Computed values

compound & space group & system & measured & functional & remark & result \\
\hline
interface of LaScO3 with SrSnO3, coherently strained to (001)-oriented LaScO3 & - & - & - & a dielectric-dependent hybrid with spin–orbit coupling & this method failed a lab check: barrier for electrons & CBO (SrSnO3 relative to LaScO3) -2.504 eV \\
monoclinic BaBi2O4 & No. 12 & - & - & r²SCAN+rVV10 & - & minimum optical phonon frequency at q = 0 38 1/cm; highest zone-centre vibrational frequency including the LO shift 673 1/cm; total (electronic + ionic) dielectric constant normal to the layers 9.70 \\
orthorhombic Pd2Cu5Zn & No. 55 & - & - & r2SCAN & - & electron occupation of the 4d subshell per palladium atom 9.5; barycentre of the filled part of the Pd 4d band referenced to the Fermi energy -3.18 eV; electron occupation of the 3d subshell per copper atom 9.8; barycentre of the filled part of the Cu 3d band referenced to the Fermi energy -2.58 eV; electron occupation of the 3d subshell per zinc atom 10; barycentre of the filled part of the Zn 3d band referenced to the Fermi energy -7.38 eV \\
LuAgTe2 & P-421m & (101) surface, 7.7 Å film & - & PBEsol & - & E_surf 0.50 J/m^2 \\
triclinic Ni16SnSi15O48 & No. 1 & - & - & r²SCAN+U & - & largest site-resolved magnetic moment 1.73 μB; net magnetization 0.00 T; energy change from FM to the most stable non-FM ordering -1 meV per magnetic atom \\
monoclinic RbCr5Te8 & No. 12 & - & - & r²SCAN+rVV10 & metallic, and in good metals electrons carry most of the heat & Pugh's ratio B/G 1.85; speed of longitudinal sound waves 3.39 km/s; transverse wave speed c_T 1.90 km/s; average sound velocity 2.12 km/s; Debye temperature θ_D 210 K; theoretical minimum κ_L 0.44 W/(m·K) \\
rhombohedral Ru5Rh7 & No. 160 & - & - & r2SCAN & - & bulk elastic modulus 304 GPa \\
monoclinic KAsOF4 & No. 14 & - & - & HSE06 & - & calculated band gap 6.40 eV \\
monoclinic Co4Al13 & No. 12 & - & - & r2SCAN & - & minimum Co–Al interatomic distance 2.26 angstrom \\
Co0.25Mg0.75F2 & No. 136 & random alloy & - & r²SCAN+U & - & mean magnitude of m_s(Co) inside atomic spheres 2.64 μB \\
orthorhombic NbW5 & No. 65 & - & - & r2SCAN & - & second-order elastic constant C44 125 GPa; second-order elastic constant C55 162 GPa; second-order elastic constant C66 125 GPa \\
VGa & P4/mmm & - & - & r2SCAN & The state that began with all its spins parallel has lost its moments, and lies 93 meV per spin above this order in r2SCAN, which is far less than parallel spins do in the model. So its spins don't follow the model, and none of these values can be relied on & Néel transition temperature 1590 K; T_MFA 2080 K; paramagnetic Curie–Weiss temperature -1540 K; energy span of the magnon dispersion 669 meV \\
orthorhombic Ca5LaAg6 & No. 65 & - & - & r2SCAN & - & interband ε_2 at 3 eV 4.1; interband ε_2 at 5 eV 3.5 \\
C14H14BrNO3 & P-1 & - & - & r²SCAN+rVV10 & - & electron band mass 3.50 m0 \\
monoclinic Ba11Cd6Sb12 & No. 12 & - & - & r²SCAN+rVV10 & - & second-order elastic constant C46 1.6 GPa \\
RhInGa & P-62m & - & - & r2SCAN & - & real dielectric function ε_1(633 nm) -8.7; absorptive part ε_2 of the complex permittivity for 633 nm light 18 \\
(0 0 1) tetragonal Ga2Ge2Te surface & No. 141 & - & - & r2SCAN & - & vacuum work function 4.65 eV \\
Bi2Sb2S3Se3 & Pmc21 & sheet, 2 layers & - & r²SCAN+D3(BJ) & - & cleaving energy 0.52 J/m^2 \\
trigonal tellurium & - & - & longitudinal speed of sound 2610 m/s, transverse speed of sound 1.41 km/s (polycrystal, 98% dense, ultrasonic pulse-echo), Debye temperature 153 K (low-temperature value) & r²SCAN+rVV10 & - & Pugh's ratio B/G 1.57; speed of longitudinal sound waves 2.72 km/s; transverse wave speed c_T 1.60 km/s; average sound velocity 1.77 km/s; Debye temperature θ_D 162 K; theoretical minimum κ_L 0.31 W/(m·K) \\
cubic Ta3Al2 & No. 213 & - & - & r2SCAN & - & PDOS(E_F) of tantalum 5d orbitals per eV per atom of Ta 0.74; PDOS(E_F) of aluminum 3p orbitals per eV per atom of Al 0.19 \\
CsCl-type YCu & - & - & - & r2SCAN & - & cell volume per atom 20.8 A^3/atom \\
monoclinic MgPd4Zn & No. 12 & - & - & r2SCAN & - & interband ε_2 at 3 eV 9.1; interband ε_2 at 5 eV 5.5 \\
Cs2PaTeI5 & I4mm & - & - & r²SCAN+rVV10 shifted to the HSE06 gap & - & long-wavelength refractive index 2.13; ε_∞ 4.54; refractive index n (λ = 589 nm) 2.36; long-wavelength birefringence 0.131; birefringence value (Δn) at λ = 589 nm 0.229; direct optical absorption onset E_onset at 1 μm⁻¹ 2.30 eV \\
alpha-lead(II) oxide & - & - & - & r²SCAN with spin–orbit coupling & - & σ_a/τ (undoped, 900 K) 0.0012 ×10¹⁸ per Ω m s; intrinsic electrical conductivity in the c direction divided by the relaxation time at 900 K 0.0011 ×10¹⁸ per Ω m s \\
tetragonal ZrRu2RhB & No. 123 & - & - & r2SCAN & - & ρλ along the worst axis 20.2 ×10⁻¹⁶ Ω m² \\
triclinic Ba3Ti3O8 & No. 2 & - & - & r²SCAN+U & - & average Ba Bader charge 1.52 e; average Ti Bader charge 2.07 e; average O Bader charge -1.35 e \\
tetragonal Ca2Pd5Sn & No. 107 & - & - & r2SCAN & - & ratio of absorption cross-section to particle volume for a small sphere suspended in water at wavelengths of 400 to 700 nm 18 μm²/μm³; ratio of absorption cross-section to particle volume for a small sphere suspended in water at wavelengths of 700 to 1350 nm 5.0 μm²/μm³ \\
monoclinic TlMnCrO6 & No. 5 & - & - & r²SCAN+U & - & width of the fully spin-polarized energy window below the VBM 0.73 eV; energy separation between the spin-up and spin-down conduction band minima 1.09 eV \\
orthorhombic BaCa3S4 & No. 65 & on the lattice of SrCa3S4 & - & LDA & - & calculated band gap 1.84 eV \\
orthorhombic Cd4OS3 & No. 31 & N at the O position & - & r²SCAN with HSE06 band edges & - & no-phonon line energy for hole trapping by the defect in charge state -1 0.98 eV; reorganization energy for hole capture by the q = -1 defect 0.28 eV; average phonon energy ⟨ħω⟩ for hole trapping at a defect of charge -1 25 meV; lower bound on the Huang–Rhys factor S for hole capture in charge state -1 11.0; crossing-point barrier for nonradiative multiphonon hole capture by the center in charge state -1 0.44 eV; luminescence band maximum for radiative capture of a hole by the defect with charge -1 0.70 eV \\
KInS2 & Pna21 & - & - & PET-OMat-S (machine-learned potential) & without LO-TO splitting & highest-frequency Γ mode without LO–TO splitting 338 1/cm \\
triclinic AgFeCl3I & No. 1 & - & - & HSE06 & - & magnetic moment 0.83 μ_B/atom \\